| crystal | symmetry | case | theory | volume [Å³/atom] | measured |
|---|---|---|---|---|---|
| Y4ZnPdAu2Al8 | #8 | -3% axial strain in the [001] direction | PBEsol | 18.5 | - |
| SrPbBi2TiNb2O12 | #107 | - | r2SCAN | 13.1 | - |
| Ag2PdSnF8 | #2 | - | r2SCAN | 15.2 | - |
| chalcopyrite CuGaSe2 | - | - | HSE06 | 22.2 | volume 21.76 Å³/atom (293 K, diffraction) |